Calculated properties

With r²SCAN+rVV10, we obtain for ZnHfN2 in P3m1 a volume per atom of 11.9 Å³/atom. Calculations on AlGaPd2Co2Re2 in #115 with HSE03 yield a volume per atom of 13.9 Å³/atom. Calculations on γ-CuMoO4 in P-1 with DFT-r2SCAN yield a volume per atom of 12.7 Å³/atom. In the lab, CuMoO4 (P-1) shows a volume of 12.68 Å³/atom (diffraction). Calculations on NpI3 in #63 with r²SCAN+rVV10 yield a volume per atom of 37.8 Å³/atom.